Simulation summary

DFT-HSE06 gives Li₂PdH₆ in Fm3̄m, #225 a computed energy band gap of 2.96 eV.

DFT-r2SCAN gives Ni3Pd2Pt6 in P-1 a computed energy band gap of 0.00 eV.

DFT-HSE06 predicts that Cu₂MgMn₃O₈ in P4₃32, #212 has a computed energy band gap of 1.04 eV.

DFT-HSE06 gives CuNbF6 in Fm-3m a computed energy band gap of 1.95 eV.

DFT-HSE06 predicts that In₃GaAs₂Sb₂ in C2/m, #12 has a computed energy band gap of 0.00 eV.

DFT-HSE06 predicts that Na4B2O5 in C2/c has a computed energy band gap of 5.67 eV.

In the lab, TmNiSb (F-43m) shows a band gap of 0.26 eV (polycrystal, 97% dense, Arrhenius fit of the intrinsic resistivity above 750 K). DFT-HSE06 predicts that half-Heusler TmNiSb (remark: 4f levels left out) has a computed energy band gap of 0.40 eV.

DFT-r2SCAN predicts that Nb₁₄MoPd in P4/mmm, #123 has a computed energy band gap of 0.00 eV.